| Crystal | Symmetry | System | Theory | Mean atomic volume [Å^3/atom] | lab value |
|---|---|---|---|---|---|
| CaNiSbO(PO4)2 | Pnma | - | r²SCAN+U | 12.3 | - |
| ScIBr3 | P-1, No. 2 | - | r²SCAN+rVV10 | 37.7 | - |
| Ni2AgCu5 | C2/m, No. 12 | under biaxial strain of -1% in the (010) plane | EAM (force field) | 12.4 | - |
| Dy2Fe12P7 | Pm, No. 6 | - | r2SCAN | 12.8 | - |
| CaLa | P4/nmm, No. 129 | - | mBEEF | 40.4 | - |
| LaMo2Ge2C | P4/mmm | - | r2SCAN | 17.0 | - |
| wurtzite cadmium(II) telluride | P6_3mc, No. 186 | - | PET-OMat-S+D3(BJ) (machine-learned potential) | 34.7 | CdTe (F-43m): volume = 34.01 Å³/atom (diffraction) |
| quadruple perovskite HoCu3Fe4O12 | - | - | r²SCAN+U | 10.0 | volume = 9.78 Å³/atom (300 K, diffraction) |